NaCl-type thallium iodide by PBE => density 6.08 g/cm³, cohesive energy 2.34 eV/atom [expt.: TlI (Cmcm): cohesive energy 425 kJ/mol (heats of formation); TlI (α, rhombic, Cmcm): density 7.07 g/cm³ (293 K)]
tetragonal scheelite bismuth vanadate by r²SCAN => mean energy of the longitudinal polar phonons 51 meV, electronic permittivity behind the polarons 6.46, static permittivity behind the polarons 74.7
tetragonal Ag2InAu [#123] by r²SCAN => density 11.90 g/cm³, mean distance to the nearest neighbour 2.897 Å, lattice constant a 4.096 Å, lattice constant c 4.386 Å, mean distance from the Au site to its 12 nearest neighbours 2.966 Å
tetragonal Hg2SnSe4 [#121] by r2SCAN+rVV10 => density 6.85 g/cm³, cohesive energy 2.56 eV/atom [expt.: Hg2SnSe4 (thiogallate (defect chalcopyrite), I-4): density 7.03 g/cm³ (directly measured density)]
TaPt2Ga [Fm-3m] by LDA => density of states within about 0.2 eV of the Fermi level 0.629 states/eV per atom, mean Fermi velocity 5.210 10⁵ m/s
ScHSe [P-6m2] by HSE06 => calculated band gap 1.47 eV
BeCO3 [Ama2] by r2SCAN, harmonic => lowest optical phonon at Γ (negative if imaginary) by r2SCAN 133 cm⁻¹, highest phonon at Γ without the LO shift by r2SCAN 1690 cm⁻¹, lowest phonon among the waves that double the cell (negative if imaginary) by r2SCAN 49 cm⁻¹, most imaginary phonon (negative, or 0 if there is none) by r2SCAN 0 cm⁻¹, top of the phonon spectrum by r2SCAN 1731 cm⁻¹, mean phonon frequency by r2SCAN 690 cm⁻¹
B2 AgCd, -1.2% uniaxial strain along [111] by r²SCAN => volume 18.6 Å³/atom [expt.: unstrained AgCd (Pm-3m): volume 18.46 Å³/atom (diffraction)]
cubic MnTa2N4 [#227], double counting: following, kelvin: 600 by PBEsol+DMFT at 600 K => magnetic ions' share of the states at the poorer edge of the gap by DMFT, taken as 0 if there is no gap or a wide band sets it 4 %
hexagonal BaPd3Pb2 [#183] by r²SCAN => energy above competing phases 15 meV/atom
cubic LiFePd2 [#225], double counting: fixed, kelvin: 600 by PBEsol+DMFT at 600 K with a fixed double counting => magnetic ions' share of the states at the poorer edge of the gap by DMFT, taken as 0 if there is no gap or a wide band sets it 0.0 %
YMnCo4 [F-43m], double counting: fixed, kelvin: 1200 by PBEsol+DMFT at 1200 K with a fixed double counting => magnetic ions' share of the states at the poorer edge of the gap by DMFT, taken as 0 if there is no gap or a wide band sets it 0.0 %
rhombohedral (SeCl3)(SO3Cl) [#148] by r2SCAN+D4 => magnetic moment 0.00 μB/atom
hexagonal LiZnIn [#194] by r²SCAN => share of sunlight that a flat surface absorbs 27 %, plasmonic quality −ε1/ε2 at 300 nm 2.20, reflectance at 300 nm 78 %, transmittance of daylight through a film 10 nm thick 16 %, contrast of the reflectance between polarisations at 300 nm 6 points
trigonal Y4Bi2Te3 [#164] by r2SCAN+rVV10 => formation energy -1.35 eV/atom
GaAs doped to 10^16.7 cm⁻³ with magnesium and grown at 900 °C with the anion chemical potential a fraction 0.6 of the way from the anion-poor to the anion-rich limit by r2SCAN => log10 of the holes per cm³ 16.69, acceptor level 0.0208 eV, log10 of the compensating charge per cm³ 13.37, supersaturation -1.06 eV
Ba6SnN2Te [P-6m2] by r2SCAN+rVV10 => density 5.52 g/cm³, energy above competing phases -44 meV/atom, cohesive energy 3.97 eV/atom
LaNiGeN [P4/nmm] by r²SCAN => formation energy -0.97 eV/atom
orthorhombic VCrNi4 [#47] by r²SCAN => density 8.42 g/cm³, energy above competing phases 38 meV/atom, cohesive energy 4.57 eV/atom, states at Fermi level 0.80 per eV per atom
antifluorite lithium telluride [#225] by LDA => calculated band gap 3.15 eV
TiPt2Al3 [Pn-3m] by r2SCAN, from the optical spectrum => plasma energy of the free electrons 3.14 eV
monoclinic MgGaAlH8 [#3] by HSE06 => calculated least direct gap 4.25 eV
orthorhombic ZrSnSe3 [#62] by r2SCAN+rVV10 => magnetic moment 0.00 μB/atom
CaMg2As2 [P-3m1] by r²SCAN => electron effective mass 0.39 m_e
Mo2SbP [P-6m2] by r²SCAN => elastic constant C13 148.2 GPa, elastic constant C33 376.1 GPa, elastic constant C44 147.9 GPa, Drude plasma energy (mean over directions) 4.947 eV, Drude plasma energy (in the basal plane) 4.540 eV, Drude plasma energy (along c) 5.674 eV
orthorhombic KY2CuSe4 [#63] by r2SCAN+rVV10 => density 4.91 g/cm³, energy above competing phases -16 meV/atom, cohesive energy 4.84 eV/atom
cubic TiNiSb [#216] by r²SCAN => density of states within about 0.2 eV of the Fermi level 0.992 states/eV per atom, mean Fermi velocity 2.664 10⁵ m/s
perovskite iron(II) titanate by r2SCAN+U => calculated least direct gap 1.21 eV
bcc molybdenum, +3% shear strain between [110] and [001] by PET-OMAD-S (machine-learned potential) => energy relative to the unstrained cell 3.329 meV/atom, shear stress 2.306 GPa
BAl2As2Sb [I-4m2] by PBE => formation energy 0.04 eV/atom
Cd(SeCN)2 [P21/c] by r²SCAN => volume 21.3 Å³/atom
triclinic BaAg3(PO4)2 [#2] by r²SCAN (remark: the magnetic order is undecided) => magnetic moment 0.00 μB/atom